Computed values

* MnFe2Sb2(PO4)6 (R-3): r²SCAN+U Pugh's ratio B/G 1.50, longitudinal sound velocity 6.10 km/s, sound velocity v_T (shear mode) 3.63 km/s, v_m 4.01 km/s, Debye temperature θ_D 514 K, minimum phonon thermal conductivity 1.4 W/m·K
* AgCO2N3 (Pbcm): r2SCAN formation energy relative to the convex hull 770 meV per atom, atomization energy per atom 4.18 eV per atom, ρ 3.33 g/cm³
* chloranil (C6Cl4O2), at 3 GPa: rVV10 frequency of the lowest Γ-point optical mode (negative values denote imaginary frequencies) 32.34 1/cm
* BiCuP2Se6 (R-3): r²SCAN+rVV10 mean atomic volume 25.2 Å3/atom; vs measured: volume 24.65 Å³/atom (293 K, diffraction)
* Rb2YScS4 (P-3m1): HSE06 effective mass of electrons 0.64 m_e
* Cs3Ag2InF9 (P-3m1): r2SCAN per-atom electron population of the occupied In(5p) states 0.6, barycentre of the filled part of the In 5p band referenced to the Fermi energy -5.45 eV, per-atom electron population of the occupied F(2p) states 5.7, barycentre of the filled part of the F 2p band referenced to the Fermi energy -3.78 eV
* NiSi2 on ZnS(001): r2SCAN interface energy 0.52 J/m²
* CaZr4Zn5 (P4/mmm): r²SCAN+rVV10 E_f -0.29 eV per atom
* ZnPaF6 (Fm-3m): HSE06 largest unsigned sphere-projected magnetic moment among protactinium sites 0.79 μB
* Eu5In2Sb6 (Pbam): r²SCAN+rVV10 reflectance at 450 nm 43 %, reflectance at 550 nm 40 %, reflectance at 633 nm 37 %, reflectance at 650 nm 37 %
* Ba2GeO3 (P-3): r2SCAN ρ 5.58 g/cm³, atomization energy per atom 5.22 eV per atom
* HfZr2TiN2 (Amm2): PBEsol a-axis length 3.197 Å, lattice constant b 7.618 Å, unit-cell parameter c 7.215 Å, ρ 8.255 g/cm³, mean nearest-neighbour (NN) spacing 2.165 Å, minimum atomic pair distance r_min 2.101 Å